Simulation summary

Compound, Symmetry, System, Method, Result, measured
Au2 S2 Si1 Te2 Zn1, "C2, No. 5", -, WC, calculated smallest direct gap 1.512 eV, -
Zn4O3Te, I-42m, -, r²SCAN, calculated smallest direct gap 0.727 eV, -
wurtzite GaN, P63mc, +1.5% shear strain between [0001] and [1-100], r²SCAN, calculated smallest direct gap 2.275 eV, "unstrained GaN (wurtzite, P63mc): band gap 3.42 eV"
Al1 B7 N8, "P3m1, No. 156", "+1% equibiaxial strain in (0001), other strain components zero", PBEsol, calculated smallest direct gap 4.418 eV, -
AlB4N5, I-4m2, -, LDA, calculated smallest direct gap 3.593 eV, -
Ba1 Mo1 O8 Sr1 W1, "I-4, No. 82", -, mBJ, calculated smallest direct gap 4.931 eV, -
FrLi3S2, P-3m1, -2% biaxial strain in the (10-10) plane, DD-PBE0, calculated smallest direct gap 5.108 eV, -
chalcopyrite zinc silicon diphosphide, "I-42d, No. 122", under biaxial strain of +2% in the (100) plane, HSE06, calculated smallest direct gap 2.110 eV, "unstrained ZnSiP2 (chalcopyrite, I-42d): smallest direct gap 2.98 eV (A transition, pseudodirect material)"
C7H10O5, P21, at 0.5 GPa, DD-RSH-CAM, calculated smallest direct gap 9.684 eV, -
CCl3F3Ge, C2/m, -, evGW@r2SCAN, calculated smallest direct gap 9.684 eV, -
Lu1 Mg3 N3 O3 Y2, "C2/m, No. 12", lattice fixed to that of Mg3LuSc2N3O3, HSE06, calculated smallest direct gap 1.734 eV; hole mass (harmonic mean over directions) 0.312 m_e, -
Ba2 Cd1 O6 Te1, "R-3, No. 148", "+3.6% equibiaxial strain in (0001), other strain components zero", DD-RSH-CAM, calculated smallest direct gap 3.706 eV, "unstrained Ba2 Cd1 O6 Te1 (I4/m): band gap 3.3 eV (powder, diffuse reflectance)"